Computed values

* NSnTi6 in R-3m, 119Sn Mössbauer parameters: r2SCAN Sn IS vs. CaSnO3 or SnO2 1.53 mm/s, ΔE_Q(Sn) -0.69 mm/s, electric field gradient (EFG) V_zz at tin nuclei 8.34 ×10²¹ V/m², asymmetry parameter of the electric field gradient at Sn 0.00
* wolframite-type MgWO4 in P2/c, N on O's site, site 4g at 0.28 0.39 0.06: r2SCAN with HSE06 band edges (remark: further charges may be stable) photoluminescence linewidth at room temperature for recombination of a conduction-band electron with the defect in charge state 0 0.71 eV
* Rb8AuI4Cl3 in R-3m: r2SCAN+rVV10 Rb 4p electron count per atom (filled states) 6.0, mean energy of the filled rubidium 4p states measured from the valence band edge -9.66 eV, Au 5d electron count per atom (filled states) 10, mean energy of the filled gold 5d states measured from the valence band edge -1.07 eV, I 5p electron count per atom (filled states) 5.7, mean energy of the filled iodine 5p states measured from the valence band edge -0.72 eV
* cubic niobium-tin: r2SCANh ΔH_f -0.27 eV per atom [experiment: NbSn0.3333 (alloy, Pm-3n): formation enthalpy -21.59 kJ/mol (298 K, Knudsen effusion mass spectrometry at high temperature)]